Calculated properties

Cs3NaTe4 [Immm], (010) surface, 16.1 Å film; r2SCAN meta-GGA; surface energy 0.32 J/m²
PrAlO₃ (praseodymium aluminate) [No. 167], at a temperature of 300 K; r2SCAN meta-GGA; lattice thermal conductivity 8.4 W/(m K); isotopically pure lattice thermal conductivity 8.4 W/(m K); lattice thermal conductivity in 100 nm grains 6.8 W/(m K); lattice thermal diffusivity 2.9 mm²/s; isochoric heat capacity 2.86 MJ/(m³ K); heat capacity weighted anharmonic linewidth percent of frequency 2.2
Hf2TiSe4 [C2/m]; r2SCAN meta-GGA; sizes of spin moments (with spin-orbit coupling, Ti) 1.15 μB
copper aluminum disulfide (101) (I4̄2d) deposited on yttrium oxyfluoride (0001) (R3̄m); r2SCAN+rVV10; work of separation 0.623 J/m²; shortest distance across 1.70 Å; interface dipole 1.66 eV
Ag₂BiGaSe₄ [No. 82]; vdW-DF3-opt2; formation energy -0.24 eV per atom
orthorhombic O₄Pr₂SiTe; r2SCAN meta-GGA; formation energy -3.15 eV per atom
AcI₆In₂Tl [No. 146]; r2SCAN+rVV10; mean Bader basin volume (Tl) 34.0 Å³; mean Bader basin volume (In) 33.4 Å³; mean Bader basin volume (Ac) 27.5 Å³; mean Bader basin volume (I) 54.1 Å³
LiPbAuSe2 [P2/c]; r2SCAN+rVV10; energy above hull 67 meV/atom; cohesive energy 3.43 eV/atom; density 7.75 g/cm³; formation energy with spin-orbit coupling -0.594 eV/atom
amorphous Al₀.₅Si₀.₅O₁.₇₅; r2SCAN with HSE06's shift (remark: a learned potential made the glass); theoretical Tauc gap 6.286 eV; refractive index at 633 nm 1.552
Fe5Co3 [P4/mbm]; r2SCAN meta-GGA; volume 11.4 Å³ per atom
AlBaGa₂Mg [No. 119]; r2SCAN meta-GGA; permittivity at 633 nm (ε1) 1.9; permittivity at 633 nm (ε2) 23
Sc2AuAs [Cmcm]; r2SCAN meta-GGA; permittivity at 633 nm (ε1) 7.8; permittivity at 633 nm (ε2) 15
AgAl₅Ni₄ [No. 123]; PET-OMat-S (machine-learned potential); shear modulus (Hill average) 57.48 GPa; Young's modulus (Hill average) 151.6 GPa; elastic constant C11 188.0 GPa; elastic constant C12 116.7 GPa; elastic constant C13 120.1 GPa; elastic constant C33 167.9 GPa
beta-CsBiS2 [P21/c]; r2SCAN+rVV10; rms displacement along one axis at 298 K (Cs) 0.173 Å; rms displacement along one axis at 298 K (Bi) 0.144 Å; rms displacement along one axis at 298 K (S) 0.173 Å
Ag₅Ga₆Mg [No. 12]; r2SCAN meta-GGA; nearest neighbours (Ag–Ga) 2.77 Å; nearest neighbours (Mg–Ga) 2.85 Å
Au₂MgYZn₂ [No. 164]; DFT-LDA; volume 17.9 Å³ per atom
CdMgTe₄Zn₂ [No. 121], electron carriers; HSE06+SOC; Seebeck coefficient at 300 K (doping 1e+18 per cm³) -242 μV/K; Seebeck coefficient at 300 K (doping 1e+19 per cm³) -87 μV/K; Seebeck coefficient at 300 K (doping 1e+20 per cm³) -41 μV/K
CrB on AlGaN2(000-1); r2SCAN meta-GGA; interface energy 2.92 J/m²
1L-PtSe₂ on a lead (110) electrode; r2SCAN+rVV10; unrelaxed work of separation 0.528 J/m²; spacing 2.821 Å; work function of the contact 3.749 eV
Li2AgThCl8 [P-1]; r2SCAN+rVV10; formation energy -1.85 eV per atom
B₂GeNi₅O₁₀(1 0 0) surface [No. 26]; r2SCAN+U; surface energy 1.15 J/m²
InAlB2P4 [Pm]; HSE12s; theoretical band gap 0.71 eV
lanthanum tristannide (110) (Pm3̄m) deposited on tricalcium tungstate (101̄) (P2₁/c); r2SCAN+rVV10; shortest distance across 2.16 Å; interface dipole 0.28 eV
AsNb₂S₁₀ [No. 18]; r2SCAN+rVV10; formation energy -0.59 eV per atom
Ba₄O₅Sr [No. 87]; r2SCAN meta-GGA; elastic constant (C11) 134 GPa; elastic constant (C12) 51.3 GPa; elastic constant (C13) 47.9 GPa; elastic constant (C33) 136 GPa; elastic constant (C44) 36.8 GPa; elastic constant (C66) 39.8 GPa
F-43m CuBr(110) on P-4m2 InGaP2(100) [zincblende (110)], fit 3; r2SCAN+rVV10 (remark: this method missed its lab check); valence offset (film less substrate) 0.92 eV; conduction offset (film less substrate) 0.41 eV
Li4CrVO6 [C2]; HSE06 hybrid DFT; sizes of the largest moments within atomic spheres (Cr) 2.41 μB
hafnium oxide (101) (P4₂/nmc) deposited on LaOS (110) (Cmce); r2SCAN+rVV10; work of separation 0.849 J/m²; shortest distance across 2.44 Å; interface dipole 0.611 eV
Ba2Pd6SnB [R-3m]; r2SCAN meta-GGA; wavelength (dip in reflectance) 740 nm; reflectance (dip in reflectance) 41 %
InTe (indium monotelluride) [No. 166]; r2SCAN+rVV10; formation energy -0.43 eV per atom [experiment: InTe (I4/mcm): formation enthalpy = -71.2 kJ/mol (298.15 K, direct synthesis in a calorimetric bomb)]
Al₂CaSe₄ [No. 97]; r2SCAN meta-GGA; static dielectric constant 14.2
AgBr₂Cl₂Cu [No. 5]; rVV10 (remark: not the ground state); volume 25.1 Å³ per atom